Simulation summary

EAM (force field) gives Al4Ni3Co in No. 229 an energy relative to the composition-weighted average of NiAl and CoAl in their Pm-3m forms of 22.36 meV per atom.
r2SCAN meta-GGA gives Ru5ScSi4 in No. 12 a density of 8.50 g/cc, an energy relative to the most stable decomposition products of -5 meV per atom, a cohesive energy of the solid of 6.17 eV per atom and a DOS(EF) of 0.15 per eV per atom.
DFT (PBEsol) predicts that rock-salt BaS in Fm-3m has an atomic volume of 32.0 Å^3/atom. In experiments on it, the volume is 32.58 Å³/atom (diffraction).
r2SCAN+rVV10 predicts that Rb3IF2 in P-3m1 has a magnetic moment per atom of 0.00 μB per atom.
r2SCAN meta-GGA gives Cs2SiF6 in No. 225 (on the lattice of Tl2SiF6) a lowest zone-center optical phonon frequency (negative if imaginary) of 90.76 1/cm, a ⟨ε∞⟩ of 2.131, a long-wavelength refractive index n∞ averaged over polarisation directions of 1.460 and a birefringence (ne − no) of 0.000. Experimentally, unstrained Cs2SiF6 (cubic, Fm-3m) has a refractive index of 1.391 (at 589 nm).
PET-OMAD-S (machine-learned potential) gives Al4Pt in No. 139 a bulk modulus of 101 GPa.
r2SCAN meta-GGA predicts that Ta4Si3As5 in P-42m has a magnetic moment per atom of 0.00 μB per atom.
r2SCAN meta-GGA predicts that LiSH in No. 9 has an electronic dielectric constant of 2.99, a wavenumber of the lowest optical phonon at the Γ point of 133 1/cm, a frequency of the highest optical mode at the Γ point (LO–TO splitting included) of 2648 1/cm and a mean infrared-active phonon frequency of 300 1/cm.
PET-MAD-S 1.6+D3(BJ) (machine-learned potential) predicts that wurtzite ZnS has an atomic volume of 19.3 Å^3/atom. Experiment gives it a volume of 19.81 Å³/atom (diffraction).
DFT (PBEsol) predicts that B6O in No. 166 has a lowest zone-center optical phonon frequency (negative if imaginary) of 370.7 1/cm, a lattice thermal conductivity at 300 K, averaged over x, y and z of 238.1 W/(m K), a lattice contribution to the thermal conductivity normal to the c axis at 300 K of 261.7 W/(m K), a phonon thermal conductivity along the c-axis at 300 K of 190.7 W/(m K) and a mean phonon thermal conductivity κph at 300 K, excluding phonon-isotope scattering of 272.6 W/(m K).
r2SCAN+rVV10 predicts that CrCa3N3 in No. 176 (wavelength: 633, thickness: 10) has a reflectivity at 633 nm of 28 %, a −ε1/ε2 at 633 nm of 0.00, a CIELAB lightness of 63, a redness (a*) of -6, a CIELAB b* of 11 and a chroma C* of 13.
r2SCAN+D4 predicts that ordered Sb2Se1.5S1.5 in No. 26 has a density of 5.21 g/cc and an energy relative to the most stable decomposition products of 8 meV per atom.